Computed values

## ScAg4 (space group I4/m, tetragonal)
r²SCAN results
enthalpy of formation: -0.19 eV per atom

## CsCl-type NiGa
PET-OMAD-S (machine-learned potential) results
volume: 11.9 Å³/atom
lab value: volume = 12.09 Å³/atom (diffraction)

## Rb2PdS6 (space group C2/m)
r2SCAN+rVV10 results
D_calc: 3.44 g/cm3
ΔE vs. competing phases: 42 meV per atom
atomization energy per atom: 3.37 eV per atom

## BIO2F2 (space group Cc, monoclinic)
r2SCAN+D4 results
D_calc: 4.12 g/cm3
ΔE vs. competing phases: 38 meV per atom